## HfTcRhSn [No. 216]
HSE06 results
calculated bandgap: 0.27 eV

## B4PNSb2 [R3m]
r²SCAN results
lowest q = 0 optical phonon frequency ν_opt (minus sign if imaginary): -215.9 cm^-1

## C14H18Br2I2N2 [No. 2]
r²SCAN+rVV10 results
first-neighbor distance r(C–H): 1.08 angstrom
first-neighbor distance r(C–N): 1.35 angstrom
first-neighbor distance r(N–I): 2.30 angstrom
first-neighbor distance r(I–Br): 2.72 angstrom

## HfPd14Zn [P4/mmm]
r²SCAN results
N(EF) including spin-orbit coupling: 0.86 per eV per atom

## Nd2Ru5B4 [No. 69]
r²SCAN results
bulk modulus K: 190 GPa

## La2Zn4AlSi3 [No. 115]
r²SCAN results
ε″ (interband, 0.5 eV): 43
ε″ (interband, 0.75 eV): 44
ε″ (interband, 1 eV): 39
ε″ (interband, 1.25 eV): 32
ε″ (interband, 1.5 eV): 25
ε″ (interband, 2 eV): 24

## Y2Ni2Pt5Cu [P4/mbm]
r²SCAN results
calculated fundamental gap including spin–orbit effects: 0.00 eV

## NaErS2 [No. 166]
r²SCAN results
total (electronic + ionic) dielectric constant: 12.3

## In2Se3 [No. 36]
r²SCAN+rVV10 results
V/N: 26.1 Å^3/atom
experiment: In2Se3 (R-3m): volume = 27.85 Å³/atom (diffraction)

## Be3ZnSe4 [No. 215], at 10 GPa
r²SCAN results
V/N: 16.7 Å^3/atom

## Mo3Te4Se2 [No. 187]
r²SCAN+rVV10 results
distance to the convex hull: 39 meV atom⁻¹
cohesive energy: 4.13 eV atom⁻¹
ρ_calc: 7.15 g/cc
formation energy per atom including spin-orbit coupling: -0.410 eV atom⁻¹

## SrPdCuSb2 [I-4m2]
r²SCAN results
ε″ (interband, 3 eV): 12
ε″ (interband, 5 eV): 7.1